compound & symmetry & case & measured & method & result \\
\hline
SrRh4As12 & Im-3 & - & - & r2SCAN meta-GGA & bulk resistivity at room temperature 150.0 μΩ·cm \\
Ca3MgIn & Cmcm & - & - & r2SCAN meta-GGA & volume-specific absorption cross-section σ$_{abs}$/V of a small sphere in H₂O (400–700 nm) 33 μm²/μm³; volume-specific absorption cross-section σ$_{abs}$/V of a small sphere in H₂O (700–1350 nm) 5.1 μm²/μm³ \\
HfNi3P2 & C2/m & - & - & r2SCAN meta-GGA & 5d orbital population per Hf atom (occupied states) 3.3; centre of gravity of the occupied Hf 5d states with respect to the Fermi energy -3.64 eV; 3d orbital population per Ni atom (occupied states) 8.8; centre of gravity of the occupied Ni 3d states with respect to the Fermi energy -2.73 eV; 3p orbital population per P atom (occupied states) 3.8; centre of gravity of the occupied P 3p states with respect to the Fermi energy -5.74 eV \\
tetragonal Ir$_4$Y$_2$Ge$_3$Si & P$\bar{4}$m2 & 193Ir Mössbauer spectrum & - & r2SCAN meta-GGA & mean isomer shift δ with respect to metallic iridium 0.25 mm/s \\
tetragonal In$_2$ZnPd$_3$ & P4/mmm & - & - & r2SCAN meta-GGA & electronic density of states at the Fermi level N(E$_F$) 0.33 per eV per atom \\
orthorhombic NbCu$_2$KS$_4$ & Ama2 & - & - & r2SCAN meta-GGA & low-frequency dielectric constant 10.3 \\
cubic Fe$_4$MoNb & F$\bar{4}$3m & - & - & r2SCAN meta-GGA & partial DOS of Nb 4d states at E$_F$ per eV and Nb atom 0.74; partial DOS of Mo 4d states at E$_F$ per eV and Mo atom 0.85; partial DOS of Fe 3d states at E$_F$ per eV and Fe atom 0.52 \\
rhombohedral InBiSe$_3$ & R3m & - & - & r2SCAN+rVV10 and r2SCAN & hole–LO-phonon Fröhlich coupling α$_h$ 1.29; polaronic binding energy of a hole 25 meV; average LO phonon energy 19 meV \\
orthorhombic RuIn$_2$BiO$_8$ & Cmmm & - & - & HSE06 hybrid DFT & largest unsigned sphere-projected magnetic moment among ruthenium sites 0.59 μB \\
monoclinic Nb$_2$ScO$_6$ & P2$_1$/c & - & - & PBEsol+U & low-frequency dielectric constant 31.7 \\
RhPt2Al4 & R-3m & - & - & DFT (PBEsol) & enthalpy of formation -1.04 eV atom⁻¹ \\
trigonal ZnPd$_2$Mg$_6$ & P$\bar{3}$m1 & - & - & r2SCAN meta-GGA & bulk elastic modulus 65 GPa \\
trigonal AlSiSb & P3m1 & - & - & PET-MAD-S 1.6 (machine-learned potential) & volume 26.2 Å³/atom \\
monoclinic Pa$_2$TlK$_3$Te$_6$ & C2/m & - & - & r2SCAN+rVV10 & avg. Bader charge (K) 0.80 e; avg. Bader charge (Tl) 0.43 e; avg. Bader charge (Pa) 1.91 e; avg. Bader charge (Te) -1.11 e \\
triclinic W$_2$NiLi$_2$O$_8$ & P$\bar{1}$ & - & ordered moment = 1.8 μB (for Ni, at 1.5 K, by neutron diffraction, on a powder) & HSE06 hybrid DFT & largest unsigned sphere-projected magnetic moment among nickel sites 1.72 μB \\
Ba3Sc2O6 & I4/mmm & - & - & r2SCAN meta-GGA & hole effective mass m$_h$* harmonically averaged over directions 1.419 m0 \\